Th3Sc3Zr4Pt7Au3Pb7Sn3 [R3m, no. 160]
functional: r2SCAN+rVV10
average volume per atom: 23.7 Å³/atom

LaP2 (lanthanum diphosphide) [P2_1/c, no. 14]
functional: r2SCAN
average volume per atom: 23.0 Å³/atom
expt.: LaP2 (Cc): volume = 22.77 Å³/atom (diffraction)

Ta3Ir12Ge2 [Cm]
functional: r2SCAN
average volume per atom: 15.1 Å³/atom

CaHf3N4 [P6_3/mmc, no. 194]
functional: r2SCAN
average volume per atom: 12.2 Å³/atom

BeHgCdTe3 [Imm2, no. 44]
functional: HSE06
average volume per atom: 30.6 Å³/atom

wurtzite mercury(II) telluride [P6_3mc, no. 186]
functional: PET-OMAD-S (machine-learned potential)
average volume per atom: 34.6 Å³/atom
expt.: HgTe (F-43m): volume = 33.50 Å³/atom (diffraction)

BaLa2Ir [R-3m], -1% biaxial strain in the (0001) plane
functional: HSE06
average volume per atom: 41.4 Å³/atom

InAl4SbAs4 [Imm2, no. 44], +1% (001) biaxial strain
functional: PET-OMat-S (machine-learned potential)
average volume per atom: 26.2 Å³/atom

FeRu2Al [R-3m]
functional: HSE06
average volume per atom: 13.1 Å³/atom

UI2Cl [Cmcm, no. 63]
functional: r2SCAN+rVV10
average volume per atom: 35.0 Å³/atom

TmZnAl [P6_3/mmc, no. 194]
functional: r2SCAN
average volume per atom: 19.7 Å³/atom

Ba2FePtO6 [Fm-3m, no. 225], -0.8% (110) biaxial strain
functional: r2SCAN
average volume per atom: 12.9 Å³/atom

LiCa3YMg3SeS7 [Cm, no. 8]
functional: r2SCAN
average volume per atom: 20.6 Å³/atom

bcc metallic lithium
functional: r2SCAN-L
average volume per atom: 18.1 Å³/atom
expt.: volume = 21.61 Å³/atom (293 K, diffraction)

YBiO4 [I41/amd]
functional: r2SCAN
average volume per atom: 12.6 Å³/atom

La3ZnAl2 [P4/mmm, no. 123]
functional: r2SCAN
average volume per atom: 27.3 Å³/atom

SrCaCuO2Cl2 [I4mm, no. 107]
functional: r2SCAN+U
average volume per atom: 17.0 Å³/atom

Rb4YAc3O8 [R-3m, no. 166]
functional: r2SCAN
average volume per atom: 20.3 Å³/atom

PtSn2 [Pnnm, no. 58]
functional: OFR2
average volume per atom: 22.9 Å³/atom
expt.: PtSn2 (Fm-3m): volume = 22.19 Å³/atom (diffraction)

MnPd3Ag4 [Immm]
functional: MACE-MPA-0 (machine-learned potential)
average volume per atom: 16.6 Å³/atom

RaThBi2 [R-3m, no. 166]
functional: r2SCAN+rVV10
average volume per atom: 40.7 Å³/atom

Y4Rh2Co2BC [I4/mmm], -1.5% uniaxial strain along [001]
functional: PBEsol
average volume per atom: 17.1 Å³/atom

InSb3SeTe5 [R3m, no. 160]
functional: vdW-DF2
average volume per atom: 36.4 Å³/atom

Hf3VIr12 [P4/mmm, no. 123]
functional: r2SCAN
average volume per atom: 14.9 Å³/atom